Q: What unit-cell volume has been measured for CaH4C4O6 (C2221, Z = 4, 293 K, diffraction)?
A: 546.9 Å³, or 9.12 Å³ per atom.

Task: give the experimental result for PrP (rock-salt, Fm-3m, 8 atoms per cell).
Answer: unit-cell volume 201.2 Å³, or 25.15 Å³ per atom

Task: give the experimental result for ReC2I2O2 (R-3, hexagonal axes, Z = 9, diffraction).
Answer: unit-cell volume 1530 Å³, or 24.28 Å³ per atom

Q: What unit-cell volume has been measured for TmFe4Cu3O12 (Im-3, Z = 2, 100 K, diffraction)?
A: 387.8 Å³, or 9.69 Å³ per atom.